## SbSF in Pnma
r2SCAN+rVV10 results
mean atomic volume: 19.2 Å³/atom

## K₂Cs₂OCl₂ in I4/mmm
r2SCAN+rVV10 results
mean atomic volume: 32.0 Å³/atom

## CaFe2O4-type strontium yttrium oxide
r2SCAN+rVV10 results
mean atomic volume: 14.5 Å³/atom
experiment: volume 14.58 Å³/atom (diffraction)

## Ba2MgAl7 in P-4m2
r2SCAN results
mean atomic volume: 24.4 Å³/atom